First-principles data

## hexagonal TaV4N5 (P-6m2, hexagonal)
r²SCAN results
ρ: 8.39 g/cm3
formation energy with respect to competing phases: 50 meV per atom
cohesive energy: 6.35 eV/atom
N(EF): 0.09 per eV per atom

## NbGa3 (I4/mmm)
r²SCAN results
ρ: 8.003 g/cm3
mean nearest-neighbour (NN) spacing: 2.681 angstrom
average bond length from Ga to its 12 closest atoms: 2.820 angstrom

## rhombohedral Sc6Mg3O (R-3m, rhombohedral)
r²SCAN results
ρ: 2.79 g/cm3

## orthorhombic InSbS3 (Pmn21, orthorhombic)
r²SCAN+D3(BJ) results
ρ: 4.502 g/cm3
mean nearest-neighbour (NN) spacing: 2.483 angstrom
unit-cell edge length a: 3.776 angstrom
b: 10.80 angstrom
cell length c: 12.04 angstrom
avg. 1NN shell distance (In site): 2.821 angstrom

## CaTi2Sb2O (P4/mmm)
r²SCAN results
remark: elastically unstable
ρ: 5.15 g/cm3

## amorphous Sb25Se75
r²SCAN+rVV10 results
mass density: 4.930 g/cm3
mean bond distance: 2.571 angstrom
formation energy relative to the pure elements: -0.069 eV/atom

## monoclinic Li2TiV2O6 (C2/m, monoclinic)
r²SCAN+U results
ρ: 3.96 g/cm3
formation energy with respect to competing phases: 43 meV per atom

## β-Ga2O3
GGA-PBEsol results
ρ: 5.884 g/cm3
mean nearest-neighbour (NN) spacing: 1.868 angstrom
unit-cell edge length a: 12.28 angstrom
b: 3.050 angstrom
cell length c: 5.813 angstrom
angle between the a and c axes of the conventional cell: 103.7 degrees
lab value: density 5.94 g/cm³ (β), a = 12.219, b = 3.04, c = 5.805 Å (monoclinic beta, ceramic, powder XRD, on the paper's own axes)

## dolomite-type MgSn(BO3)2
r²SCAN results
ρ: 4.52 g/cm3
formation energy with respect to competing phases: -22 meV per atom
cohesive energy: 5.96 eV/atom

## monoclinic CrPt5 (Pm, monoclinic)
GGA-PBEsol results
ρ: 19.36 g/cm3
mean nearest-neighbour (NN) spacing: 2.673 angstrom
unit-cell edge length a: 2.736 angstrom
b: 4.558 angstrom
cell length c: 7.199 angstrom
angle between the a and c axes of the conventional cell: 100.9 degrees

## cubic Zn4Se3S (P-43m, cubic)
r²SCAN results
ρ: 5.02 g/cm3
formation energy with respect to competing phases: 7 meV per atom
cohesive energy: 2.93 eV/atom

## orthorhombic Tl2K2SeS (Pmc21, orthorhombic), 1 + 1 superlattice
r²SCAN results
ρ: 5.191 g/cm3
mean nearest-neighbour (NN) spacing: 3.012 angstrom
unit-cell edge length a: 4.920 angstrom
b: 10.45 angstrom
cell length c: 7.440 angstrom
average bond length from S to its 7 closest atoms: 3.128 angstrom

## Ti2SbTe (P-6m2)
r²SCAN+rVV10 results
ρ: 6.50 g/cm3
formation energy with respect to competing phases: 60 meV per atom
cohesive energy: 4.44 eV/atom
N(EF): 0.52 per eV per atom

## monoclinic CaCu3AlSi (P2/m, monoclinic)
r²SCAN results
ρ: 5.16 g/cm3
formation energy with respect to competing phases: 40 meV per atom
cohesive energy: 3.98 eV/atom
N(EF): 0.35 per eV per atom

## rhombohedral Cu9Ge (R-3, rhombohedral)
r²SCAN results
ρ: 9.08 g/cm3
formation energy with respect to competing phases: 5 meV per atom
cohesive energy: 3.89 eV/atom
N(EF): 0.28 per eV per atom

## rocksalt-derived Mg2NbN3 (C2/m, monoclinic)
r²SCAN results
ρ: 4.88 g/cm3
formation energy with respect to competing phases: 17 meV per atom
cohesive energy: 5.26 eV/atom